Computed values

compound & space group & case & measured & functional & remark & result \\
\hline
hexagonal Al$_{3}$MnSc$_{3}$Si$_{2}$(10$\bar{1}$0) surface & P$\bar{6}$2m & 22.8 Å thin film & - & DFT-PBEsol & not the ground state & electron work function 3.42 eV \\
triclinic WTiSr$_{2}$O$_{6}$ & P$\bar{1}$ & - & - & r2SCAN+U & - & nearest-neighbour Ti–O distance 1.97 Å; nearest-neighbour W–O distance 1.99 Å; nearest-neighbour Sr–O distance 2.60 Å \\
Li3Rh2Al4 & P-3m1 & - & - & DFT (r2SCAN) & - & worst-axis resistivity scaling figure of merit ρ$_{0}$ × λ 12.4 ×10⁻¹⁶ Ω m² \\
CsCl-type OsZr & - & - & volume = 17.37 Å³/atom (diffraction) & DFT (r2SCAN) & - & V/N 17.5 Å³ per atom \\
TiBe3O & P3 & - & - & DFT (r2SCAN) & the magnetic order is undecided & largest site-resolved magnetic moment 0.91 μB; saturation magnetisation μ_0M_s 0.29 T; magnitude of the spin polarisation of the Fermi-level density of states 27 %; energetic preference for ferromagnetism over the lowest-lying alternative ordering 0.0 meV per magnetic atom \\
rhombohedral ZrHf$_{6}$CN$_{6}$ & R3m & neutral C antisite on the N site (site 2 of 6), 56-atom host supercell & - & DFT-PBEsol & - & DOS within ~0.4 eV of E$_{F}$ 0.273 states/eV per atom \\
Ni$_{0.25}$Co$_{0.75}$Ta$_{2}$O$_{6}$ & P4$_{2}$/mnm & random substitutional alloy & - & r2SCAN+U & - & V/N 11.4 Å³ per atom \\
monoclinic SiN$_{2}$H$_{4}$F$_{2}$ & C2/m & - & - & hybrid DFT (HSE06) & - & theoretical band gap E$_{g}$ 7.47 eV \\